DFT results

| crystal | space group | case | theory | calculated Eg [eV] | experiment |
|---|---|---|---|---|---|
| ScGaAlN3 | I4mm | +3% biaxial strain in the (110) plane | r2SCAN | 1.25 | - |
| KLaS2 | R-3m | -3% uniaxial strain along [1-100] | HSE06 | 3.38 | KLaS2 (R-3m): band gap = 3.82 eV (doped, band edge in photoluminescence excitation) |
| C10H12N2O4S | P-1, No. 2 | - | r²SCAN+rVV10 | 2.83 | - |
| WFe2Ni | I-4m2, No. 119 | - | r2SCAN | 0.00 | - |
| Ti4PtNiAl6 | Imm2, No. 44 | (001) biaxial strain, ε = -0.5% | r²SCAN+rVV10 | 0.00 | - |
| CaYCuTe2S | Cmcm, No. 63 | - | HSE06 | 1.18 | - |
| CsSrH3 | Pm-3m, No. 221 | -1% [001] uniaxial strain | LDA (VWN) | 2.37 | - |
| Hf2S | P-3m1, No. 164 | - | HSE06 | 0.00 | - |
| Sc3InN4 | P4/mmm, No. 123 | +1% [001] uniaxial strain | HSE06 | 1.40 | - |
| PbPa2O6 | P-3m1, No. 164 | - | HSE06 | 3.80 | - |
| Ba4Ir4Ga2SiGe | I4mm | - | HSE06 | 0.00 | - |
| Ta4SnC2P(11-20) surface | P-6m2, No. 187 | 4.9 Å thick film | HSE06 | 0.00 | - |
| Zr6NiGa2 | P-62m, No. 189 | - | r2SCAN | 0.00 | - |
| LiCl | P63mc | - | r2SCAN | 6.68 | LiCl (rock salt, Fm-3m): band gap = 9.4 eV (mostly low-temperature values) |
| Y3CoSi3 | C2/m, No. 12 | - | r2SCAN | 0.00 | - |
| GePtO4 | I41md | - | WC | 0.88 | - |
| CsNaS | R-3m | - | WC | 2.01 | - |
| Yb2GeS4 | P2_1/m, No. 11 | - | HSE06 | 1.82 | - |
| K6PdPt(HSO3)2(SO3)2Cl4 | P1, No. 1 | - | an optimally tuned hybrid with spin-orbit coupling | 5.41 | - |
| CaGeF6 | R-3, No. 148 | - | HSE06 | 8.99 | - |
| BaCeCu2Cl8 | P-3, No. 147 | - | HSE06 | 1.48 | - |
| Ba3Sr2In2Se6 | R-3m, No. 166 | - | HSE06 | 1.31 | - |
| Co4IrAl5 | P4/mmm, No. 123 | - | PBEsol+DMFT | 0.00 | - |
| NaHF2 | R-3m, No. 166 | - | HSE06 | 9.22 | - |
| Rb2Li2ThSe4 | C2/m | - | HSE06 | 2.94 | - |
| BeSiTe2 | R3m, No. 160 | - | HSE06 | 0.00 | - |
| La2CuGa | Pmmn | - | r2SCAN | 0.00 | - |
| BaCaGeS4 | P2_1/m, No. 11 | - | HSE06 | 3.44 | - |
| AgFe2S3 | P2_1/c, No. 14 | - | HSE06 | 2.17 | - |
| La7Zn | Fm-3m, No. 225 | - | r2SCAN | 0.00 | - |
| C7H6AuCl3N2 | Cc, No. 9 | - | HSE06 | 2.61 | - |
| Y4Ag2ZnAl(10-10) surface | R-3m, No. 166 | 7.3 Å thick film | PBEsol | 0.00 | - |